DFT results

Rb2BrF7 (C2/c) by r2SCAN => calculated E_g (direct) 4.01 eV
K5Ce2(SO4)6·H2O (Cc) by HSE06 => calculated E_g (direct) 0.26 eV
barium lanthanum gallium oxide Ba6La2Ga4O15 (Cc) by HSE06 => calculated E_g (direct) 5.20 eV, calculated band gap with SOC 5.17 eV
rubidium americium oxide Rb6AmO6 (R-3) by HSE06 => calculated E_g (direct) 2.14 eV
magnesium aluminum oxide MgAl2O4 (Pnma) by HSE06 => calculated E_g (direct) 5.87 eV, calculated band gap with SOC 5.87 eV
BaV2TeO8 (C2/m) by HSE06 => calculated E_g (direct) 2.92 eV, calculated band gap with SOC 2.49 eV, calculated min. direct gap (incl. SOC) 2.87 eV
cesium copper selenide CsCu5Se3 (Pmma) by HSE06 => calculated E_g (direct) 0.99 eV, calculated band gap with SOC 0.95 eV [measured: band gap = 1.4 eV (optical absorption)]
barium iron selenide Ba4Fe3Se10 (P2_1/c) by HSE06 => calculated E_g (direct) 1.41 eV